1. Mn$_{5}$VO$_{8}$ in C2/m: r2SCAN+U cell volume per atom 11.6 Å^3/atom
2. Mn$_{3}$Fe$_{5}$ in Pmm2: r2SCAN cell volume per atom 12.3 Å^3/atom
3. MgCoGe$_{2}$ in Cmcm: r2SCAN cell volume per atom 15.1 Å^3/atom
4. SrAl3Ge2 in P-3m1: r2SCAN cell volume per atom 20.9 Å^3/atom
5. Sc$_{2}$HfZn$_{6}$ in P6/mmm: MACE-MPA-0 (machine-learned potential) cell volume per atom 17.2 Å^3/atom
6. NbRhP in Pnma: r2SCAN cell volume per atom 14.2 Å^3/atom
7. Cu$_{4}$Si in Cmmm: PET-MAD-S 1.6 (machine-learned potential) cell volume per atom 12.8 Å^3/atom
8. ordered In$_{0.75}$Ga$_{0.25}$N in Cm: r2SCAN cell volume per atom 14.5 Å^3/atom
9. Ba$_{2}$TmSbO$_{6}$ in Fm$\bar{3}$m: r2SCAN cell volume per atom 14.7 Å^3/atom
10. MnFeZn$_{4}$ in P4/mmm, under uniaxial strain of +1.6% in the [100] direction: PET-OMat-S (machine-learned potential) cell volume per atom 13.7 Å^3/atom
11. t-selenium, at p = 6 GPa: LDA cell volume per atom 20.4 Å^3/atom [experiment: Se (P3221) at ambient pressure: volume 27.10 Å³/atom (diffraction)]
12. Tl2BiGaO4 in Pmn21: r2SCAN+rVV10 cell volume per atom 18.9 Å^3/atom
13. Na2LiInCl6 in R3: r2SCAN+D3(BJ)-ATM cell volume per atom 24.4 Å^3/atom
14. LaPdAu in Cmcm: r2SCAN cell volume per atom 23.0 Å^3/atom
15. CaIn in Pm$\bar{3}$m: r2SCAN cell volume per atom 28.3 Å^3/atom
16. MnZrBr$_{6}$ in P$\bar{3}$1c: r2SCAN+U+rVV10 cell volume per atom 30.0 Å^3/atom
17. ordered ZnS$_{0.6}$Te$_{0.4}$ in C2, under uniaxial strain of +3% in the [010] direction: r2SCAN cell volume per atom 23.0 Å^3/atom
18. ScZr$_{2}$Zn$_{2}$ in P4/mbm: r2SCAN cell volume per atom 19.9 Å^3/atom
19. C7H7N5O2S in P-1, at 1.5 GPa: r2SCAN+D3(BJ) cell volume per atom 9.5 Å^3/atom [experiment: C7H7N5O2S (P-1) at ambient pressure: volume 10.99 Å³/atom (296 K, diffraction)]
20. Zn4SSeTe2 in R3m: r2SCAN cell volume per atom 24.8 Å^3/atom
21. SrCaZnSi$_{3}$ in Fmmm: r2SCAN cell volume per atom 21.9 Å^3/atom
22. NbSe$_{2}$Cl$_{2}$ in C2/m: r2SCAN+D3(BJ) cell volume per atom 23.4 Å^3/atom [experiment: NbSe2Cl2 (P-1): volume 23.68 Å³/atom (diffraction)]
23. ordered ScIn$_{0.5}$Ga$_{0.5}$ in Pmma: r2SCAN cell volume per atom 20.5 Å^3/atom
24. Ag24TcP7Te32 in P1: r2SCAN+rVV10 cell volume per atom 28.9 Å^3/atom
25. HgTi$_{11}$Ge$_{11}$WO$_{48}$ in Amm2: r2SCAN cell volume per atom 10.2 Å^3/atom
26. ordered CuIn$_{0.5}$Al$_{0.5}$SSe in P1, at p = 1.5 GPa: r2SCAN cell volume per atom 20.9 Å^3/atom
27. Ga2O in P63mc: r2SCAN+rVV10 cell volume per atom 15.8 Å^3/atom
28. Mg$_{4}$Nb$_{2}$O$_{9}$ in P$\bar{3}$c1: HSE06 cell volume per atom 10.7 Å^3/atom [experiment: volume 10.79 Å³/atom (diffraction)]
29. Ca$_{2}$CuIn in P$\bar{3}$m1: r2SCAN cell volume per atom 25.3 Å^3/atom
30. CuFeGaO$_{4}$ in Imma: r2SCAN+U cell volume per atom 10.4 Å^3/atom
31. Ba$_{4}$GaON$_{3}$ in Pbca: r2SCAN cell volume per atom 21.3 Å^3/atom [experiment: volume 22.03 Å³/atom (293 K, diffraction)]
32. Ta$_{7}$Ni in I4/mmm: BEEF-vdW cell volume per atom 17.5 Å^3/atom